First-principles data

Within r2SCAN+rVV10, C14H12O2Se [No. 15] is found to have a volume of 9.7 Å³ per atom.
Within DFT (r2SCAN), SrPd3Be2 [No. 191] is found to have a states at the Fermi level of 0.29 per eV per atom.
Electrons in GaAl2As3 [Cc] was studied in HSE06 + SOC, where its highest power factor over relaxation time (with a coefficient of at least 100 microvolt per K, 300 K) equals 9.6 ×10¹⁰ W/(m K² s) and its highest power factor over relaxation time (with a coefficient of at least 100 microvolt per K, 600 K) equals 32 ×10¹⁰ W/(m K² s).
Within a fit to the RPA's screening (on r2SCAN's bands), orthorhombic SrGe2 is found to have an inverse range of the screening of 1.17 Å⁻¹.
TlAgNpCl6 [P-31c] was studied in r2SCAN+rVV10, where its mean electron effective mass equals 31.00 electron masses.
In experiments on YSi (Cmcm), the formation enthalpy is -135 kJ/mol (298 K). CrB-type YSi [No. 63] was studied in DFT (r2SCAN), where its formation energy equals -0.90 eV per atom.
the TiSb2(101) (I4/mcm)/NiSi(001) (Pnma) interface was studied in r2SCAN+rVV10, where its work of separation equals 2.04 J/m², its shortest distance across equals 2.47 Å and its contact potential equals -0.200 eV.
orthorhombic BaZn2As2 was studied in vdW-DF3-opt2, where its formation energy equals -0.72 eV per atom.
Within DFT (r2SCAN), a (10-1) slab of Lu6Ge4O17 [No. 13] (terminated by O over Ge and Lu) is found to have a filled surface states above valence top of 0.59 eV, an empty surface states below conduction bottom of 0.27 eV and a tensile surface stress averaged over directions of 0.8 N/m.
Within DFT (r2SCAN), Sc2PBi [No. 194] (at a pressure of 2 GPa) is found to have a volume of 22.1 Å³ per atom.
Within DFT (r2SCAN), Ca2Ru2Si2B [No. 12] is found to have a field gradient Vzz (Ca) of -1.00 ×10²¹ V/m², a field gradient's asymmetry (Ca) of 0.26, a quadrupole coupling size (Ca) of 0.982 MHz, a highest NQR line (Ca) of 0.209 MHz, a field gradient Vzz (Ru) of 5.79 ×10²¹ V/m² and a field gradient's asymmetry (Ru) of 0.38.
Within r2SCAN + SOC, Ag2BeSnSe4 [I-42m] (remark: The undoped crystal's own electrons and holes change the coefficient by 10 μV/K or more up to 10¹⁸ per cm³ at 300 K, up to 10¹⁹ at 600 K and up to 10²⁰ at 900 K, and the second set's often at heavier doping and lower temperature too. Those values, of which some even have their sign reversed, hang on the gap, and on giving electrons and holes the same relaxation time. r2SCAN usually makes a gap too narrow. HSE06 gives these bands a gap of 0.64 eV) is found to have a undoped Seebeck coefficient (a, 300 K) of -213 μV/K, a undoped Seebeck coefficient (a, 600 K) of -123 μV/K, a undoped Seebeck coefficient (a, 900 K) of -117 μV/K, a undoped Seebeck coefficient (c, 300 K) of -70 μV/K, a undoped Seebeck coefficient (c, 600 K) of -20 μV/K and a undoped Seebeck coefficient (c, 900 K) of 0 μV/K.
the AlInAs2(001) (P-4m2) [zincblende (100)]/FeAs2(101) (Pnnm) interface was studied in r2SCAN+rVV10, where its work of separation equals 1.34 J/m², its shortest distance across equals 2.48 Å and its interface dipole equals -0.718 eV.
Within DFT (r2SCAN), V3Se4 [No. 12] is found to have a rms displacement at 298 K (V, a) of 0.078 Å, a rms displacement at 298 K (V, b) of 0.084 Å, a rms displacement at 298 K (V, c) of 0.078 Å, a rms displacement at 298 K (Se, a) of 0.077 Å, a rms displacement at 298 K (Se, b) of 0.077 Å and a rms displacement at 298 K (Se, c) of 0.074 Å.
Within DFT (r2SCAN), CsNbO(SO4)2 [No. 62] is found to have a mean Bader basin volume (Cs) of 37.5 Å³, a mean Bader basin volume (Nb) of 9.7 Å³, a mean Bader basin volume (S) of 3.6 Å³ and a mean Bader basin volume (O) of 16.7 Å³.
Within r2SCAN+rVV10, the ThRh3(100) (Pm-3m)/ZrO2(001) (P4_2/nmc) interface (remark: this method failed a lab check: work of separation) is found to have a work of separation of 1.63 J/m².
Within r2SCAN+rVV10, Ag2CdSnTe3S [No. 8] is found to have a mean phonon frequency of 116 cm-1, a Debye temperature of the mean phonon frequency of 223 K, a widest phonon gap of 49 cm-1, a zero point energy of 21.6 meV/atom and an isochoric specific heat at 298 K of 0.223 J/(g K).
Within DFT (r2SCAN), CuNbS3 [No. 148] is found to have an onset of strong absorption (10 per μm) of 0.786 eV, a reflectance at 589 nm of 49.31 %, an extinction coefficient at 589 nm of 2.768, a refractive index at 193 nm of 1.780 and an extinction coefficient at 193 nm of 1.544.
LaAmCl4 [No. 15] was studied in r2SCAN+rVV10, where its mean electron effective mass equals 1.20 electron masses.
HfRuGe [No. 187] was studied in DFT-PBEsol, where its volume equals 16.2 Å³ per atom.
Experiment gives CuCrO2 (R-3m) a C33 of 470 GPa (experimental value quoted from Aktas et al.). Within r2SCAN+U, CuCrO2 [R-3m] is found to have an elastic constant C33 of 495 GPa, an elastic constant C44 of 32.0 GPa and an elastic constant C66 of 80.8 GPa.
SrMgAg2Ga [No. 44] was studied in DFT (r2SCAN), where its states at the Fermi level per eV per atom of its element (Sr 4d) equals 0.71, its states at the Fermi level per eV per atom of its element (Ag 4d) equals 0.052, its states at the Fermi level per eV per atom of its element (Ga 4s) equals 0.051 and its states at the Fermi level per eV per atom of its element (Ga 4p) equals 0.97.
Within DFT (r2SCAN), Lu2Co2Al [No. 71] is found to have an electrons per atom (filled shells, Al 3p) of 2.4 and a band centre from the Fermi level (filled shells, Al 3p) of -2.80 eV.
Ba5SeS4 [No. 71] was studied in r2SCAN+rVV10, where its volume equals 33.3 Å³ per atom.